DFT results

| crystal | space group | theory | incompressibility [GPa] | expt. |
|---|---|---|---|---|
| WMoNiP₃ | C2/m | r2SCAN | 208 | - |
| CuNiF₆ | R3̄ | r2SCAN | 52 | - |
| C₁₆H₁₄O₁₀ | P1̄ | r2SCAN+rVV10 | 21 | - |
| Nd3ThN4 | Cmmm | r2SCAN | 157 | - |
| CsNb₆W₃Si₁₈N₃₆ | P6̄m2 | r2SCAN | 72 | - |
| Sr₂PdGa₃ | P6/mmm | r2SCAN | 49 | - |
| Cr₃WO₆ | R3̄ | r2SCAN+U | 165 | - |
| YPSe₂S₂ | P1̄ | r2SCAN+rVV10 | 22 | - |
| TiPdCuAl | F-43m | r2SCAN | 162 | - |
| Ag₂UF₆ | P6̄2m | GAM | 60 | - |
| cubic lanthanum oxide | - | r2SCAN | 119 | La2O3 (P-3m1): bulk modulus 113 GPa (powder, high-pressure equation of state) |
| Sr₂ZnO₃ | C2/c | r2SCAN | 91 | - |
| Zr₂NiAs | P2₁/m | r2SCAN | 151 | - |
| Ca₇NbSi₂N₉ | P2₁/m | r2SCAN | 108 | - |
| half-Heusler yttrium platinum antimonide | - | PET-OMAD-S (machine-learned potential) | 105 | - |
| MoAgNi₂ | Pmm2 | PBEsol | 214 | - |
| Lu₆Ge₄O₁₇ | P2/c | r2SCAN | 123 | - |
| YNiCu | P6̄m2 | PBEsol | 100 | - |
| ScPd₅Al | P4/mmm | r2SCAN | 151 | - |
| Ca₂AuN | Cmcm | r2SCAN | 65 | - |
| MgFePd₆ | P4/mmm | r2SCAN | 161 | - |
| Nd4SmN4 | C2/m | r2SCAN | 107 | - |
| Ba₅Ga₅Ge | P6̄m2 | r2SCAN | 33 | - |
| Sr₃VO₆ | Cmc2₁ | r2SCAN | 63 | - |